PET-OMAD-S (machine-learned potential) predicts that Nowotny–Juza LiZnN has a lowest optical phonon at the zone centre (negative if imaginary) of 342.2 cm⁻¹, a mean linear thermal expansion coefficient at 300 K of 13.89 10⁻⁶/K, a mean Grüneisen parameter at 300 K of 1.539, a heat capacity at constant pressure at 300 K of 58.44 J/(mol K) and an entropy at 298.15 K of 54.03 J/(mol K).
PET-OMAD-S (machine-learned potential) predicts that SiS2 (No. 154) has a lowest optical phonon at the zone centre (negative if imaginary) of 63.92 cm⁻¹, a mean linear thermal expansion coefficient at 300 K of 22.30 10⁻⁶/K, a thermal expansion coefficient across the c axis at 300 K of 38.93 10⁻⁶/K, a thermal expansion coefficient along the c axis at 300 K of -10.97 10⁻⁶/K, a mean Grüneisen parameter at 300 K of 1.395 and a heat capacity at constant pressure at 300 K of 63.81 J/(mol K). When SiS2 (Ibam) is measured, the heat capacity is 61.62 J/(mol K) (298.15 K, adiabatic calorimetry).
GGA-PBEsol gives Heusler ZrCu2Al (Fm-3m) a lowest optical phonon at the zone centre (negative if imaginary) of 134.7 cm⁻¹, a mean linear thermal expansion coefficient at 300 K of 11.12 10⁻⁶/K, a mean Grüneisen parameter at 300 K of 1.766, a heat capacity at constant pressure at 300 K of 95.92 J/(mol K) and an entropy at 298.15 K of 133.16 J/(mol K).
GGA-PBEsol gives Sr2CaNBi (No. 123) a mean linear thermal expansion coefficient at 300 K of 13.67 10⁻⁶/K, a mean Grüneisen parameter at 300 K of 1.408, a heat capacity at constant pressure at 300 K of 119.15 J/(mol K) and an entropy at 298.15 K of 188.20 J/(mol K).